First-principles data

DFT (LDA) run on Al4AsSb3 (space group P3m1) finished: elastic constant C13 = 28.90 GPa, elastic constant C33 = 126.3 GPa, elastic constant C44 = 26.57 GPa, Poisson's ratio (Hill average) = 0.266, Vickers hardness (empirical estimate) = 4.991 GPa, longitudinal speed of sound in a polycrystal = 4.941 km/s
PBE+D3 run on alpha-potassium lutetium tungstate finished: highest phonon at Γ with LO-TO splitting = 916 cm⁻¹
r²SCAN shifted to the HSE06 gap + spin-orbit coupling run on NaBi2Cl7 (space group P-1) finished: onset of direct absorption at 1 per μm = 3.64 eV, calculated onset above band gap = 0.17 eV, onset of direct absorption at 10 per μm = 3.69 eV, direct absorption at 589 nm = 0.00 per μm, efficiency of an ideal solar cell 0.5 μm thick by direct absorption = 0.7 %
r²SCAN0 run on lead diselenide (space group Pnnm), neutral missing Se atom (v_{Se}), 24-atom simulation cell finished: calculated widest gap near the Fermi level = 1.826 eV, calculated gap between filled and empty levels = 1.826 eV
DFT-PBEsol run on (2 1 1) Ni2Al surface (space group Fm-3m), spin-unpolarized finished: surface energy = 0.41 J/m²
r²SCAN+SOC run on (1 0 0) LaRuSn3 surface (space group I4mm), 7.1 Å thin film finished: density of states within about 0.2 eV of the Fermi level = 0.695 states/eV per atom
DFT-r2SCAN run on Sc2MgZn5 (space group Amm2) finished: resistivity times mean free path along worst axis = 17.1 ×10⁻¹⁶ Ω m²
r²SCAN+rVV10 run on CrH16C8O2Br2 (space group P-1) finished: bulk modulus = 17 GPa
DFT-HSE06 run on C15H18O5S2 (space group Cc) finished: calculated band gap = 4.88 eV
WC run on potassium oxopentachloromolybdate(V) (space group I4mm), -1% strain applied along the [100] axis finished: net moment = 0.11 μB per atom
DFT-r2SCAN run on WMoCr (space group I4mm) finished: resistivity times mean free path along worst axis = 11.2 ×10⁻¹⁶ Ω m²
DFT-r2SCAN run on BaAuGa2Ge (space group I4mm) finished: electrons per atom (filled shells, Ba 5p) = 5.9, band centre from the Fermi level (filled shells, Ba 5p) = -13.56 eV, electrons per atom (filled shells, Au 5d) = 9.6, band centre from the Fermi level (filled shells, Au 5d) = -5.09 eV, electrons per atom (filled shells, Ga 4s) = 1.4, band centre from the Fermi level (filled shells, Ga 4s) = -5.85 eV
DFT-HSE06 run on rock-salt YN (space group Fm-3m) finished: calculated least direct gap = 1.54 eV, calculated band gap with spin-orbit coupling = 1.06 eV, density = 5.87 g/cm³, energy above competing phases = -306 meV/atom [lab value: smallest direct gap = 1.45 eV (powder, optical absorption edge), band gap = 1.5 eV, density = 5.9 g/cm³ (cubic, theoretical density)]
DFT-r2SCAN run on AgScSbS4 (space group Imma) (remark: metallic, and in good metals electrons carry most of the heat) finished: bulk over shear modulus = 3.15, longitudinal sound speed = 4.78 km/s, transverse sound speed = 2.26 km/s, mean sound speed = 2.54 km/s, Debye temperature = 268 K, minimum lattice thermal conductivity = 0.65 W/(m K)
DFT-HSE06 run on non-crystalline HfSiO (atomic ratio Hf:Si:O = 16.7:16.7:66.7), Nb atom occupying a Si site (Nb_{Si}), site-to-site average (remark: this method missed its lab check; a learned potential made the glass; only 3 of 6 sites gave a value; often inside a band) finished: vertical level above valence band (charge 0 to -1) = 6.20 eV, vertical level below conduction band (charge 0 to -1) = -0.26 eV
DFT-r2SCAN run on zinc selenide, diffusion of interstitial S, net charge 0 (remark: this method missed its lab check) finished: migration barrier (in all three dimensions) = 0.28 eV
r²SCAN+rVV10 run on RbYHgBr6 (space group P-31c) finished: calculated least direct gap with spin-orbit coupling = 2.60 eV
r²SCAN+rVV10 run on Au3SnSb (space group P2_1/m) finished: interband ε2 (3 eV) = 14, interband ε2 (5 eV) = 5.8
r²SCAN+rVV10 run on Y2Ti2O5Te2 (space group I4/mmm), T = 600 K (remark: metallic, and in good metals electrons carry most of the heat; the lattice part leaves out scattering by electrons, so may be too high) finished: lattice thermal conductivity (a) = 4.0 W/(m K), lattice thermal conductivity (b) = 4.0 W/(m K)
revPBE+D3 run on defect chalcopyrite zinc gallium selenide (space group I-4) finished: energy of formation = -0.61 eV per atom
DFT-r2SCAN run on Sc2Ni2Ge (space group C2/c) finished: elastic constant (C46) = 9.2 GPa
DFT-r2SCAN run on MgNiIn (space group Pnma) finished: resistivity times mean free path along worst axis = 23.1 ×10⁻¹⁶ Ω m²
DFT-r2SCAN run on cesium hexafluorotitanate (space group P-3m1) finished: mean on site force constant (Cs) = 36 N/m, mean on site force constant (Ti) = 492 N/m, mean on site force constant (F) = 114 N/m
r²SCAN+rVV10 run on LuSeBr (space group Pmmn) finished: electron mass within layers = 0.66 m_e, electron density of states mass = 1.1 m_e, effective density of conduction states at 300 K = 2.8e+19 per cm³, distance to the next conduction band = 0.00 eV, hole mass = 0.68 m_e, hole mass within layers = 0.45 m_e
r²SCAN shifted to the HSE06 gap + spin-orbit coupling run on LiBiSnCl6 (space group P-31c) finished: refractive index at long wavelengths = 2.16, electronic permittivity = 4.65, refractive index at 589 nm = 2.33, birefringence at long wavelengths = 0.013, birefringence at 589 nm = 0.000, onset of direct absorption at 1 per μm = 2.39 eV
DFT-r2SCAN run on LiRa2AtO6 (space group Fm-3m) finished: energy above hull = 0.0 meV/atom, density = 8.26 g/cm³, formation energy with spin-orbit coupling = -1.712 eV/atom
DFT-r2SCAN run on Er3Pd20P6 (space group Fm-3m) (remark: metallic, and in good metals electrons carry most of the heat) finished: bulk over shear modulus = 4.22, longitudinal sound speed = 4.61 km/s, transverse sound speed = 1.96 km/s, mean sound speed = 2.21 km/s, Debye temperature = 264 K, minimum lattice thermal conductivity = 0.76 W/(m K)
r²SCAN+DMFT at 600 K run on Na2Ca2RuNb3O12 (space group P2_1/m), double counting: following, bands: r2scan, kelvin: 600 finished: magnetic ions' share of the states at the poorer edge of the gap by DMFT, taken as 0 if there is no gap or a wide band sets it = 0.00 %
HISS+SOC run on (0 1 0) In3As2Sb surface (space group Cmc2_1), 11.4 Å thin film finished: calculated smallest direct gap = 1.233 eV
r²SCAN+rVV10 run on AgInSn (space group P6_3mc) finished: density of states within about 0.2 eV of the Fermi level = 0.422 states/eV per atom
r²SCAN+U, of the electrons alone, at long wavelengths run on Na3Li2Cu3Ti4O12 (space group P-62m) finished: birefringence = 0.298, refractive index = 2.223
DFT-r2SCAN run on K2NiP2 (space group Cmcm), T = 300 K finished: frequency below which heat is carried (50%) = 50 cm-1, frequency below which heat is carried (90%) = 110 cm-1